| compound | space group | case | method | V/N [Å^3/atom] | lab value |
|---|---|---|---|---|---|
| Pr4W8Si8C3 | No. 123 | - | r²SCAN | 16.8 | - |
| CeCoSi3 | No. 107 | - | GGA-PBEsol | 15.6 | - |
| AgAl2S3I | No. 8 | - | r²SCAN | 24.6 | - |
| BiSAt | P21/m | +1.5% uniaxial strain along [100] | PET-MAD-S 1.6+D3(BJ) (machine-learned potential) | 35.6 | - |
| K2NiF4-type Sr2VO4 | - | (100)-plane biaxial strain: -0.5% | MACE-MPA-0 (machine-learned potential) | 13.7 | unstrained Sr2VO4 (I4/mmm): volume 13.22 Å³/atom (diffraction) |
| β-PbO | Pbcm | - | vdW-DF-cx | 19.0 | volume 19.30 Å³/atom (diffraction) |
| GeBiS | No. 12 | - | r²SCAN+rVV10 | 26.9 | - |
| ScPd2In4 | P4/mmm | - | r²SCAN | 20.4 | - |
| BaSrAlNbO6 | No. 216 | - | vdW-DF3-opt1 | 12.2 | - |
| Rb3Sb2I6Br3 | No. 164 | - | r²SCAN+rVV10 | 41.4 | - |
| LaZnAl | Imm2 | - | r²SCAN | 23.0 | - |
| Sr2Ni4SiGe3 | No. 38 | - | r²SCAN | 17.6 | - |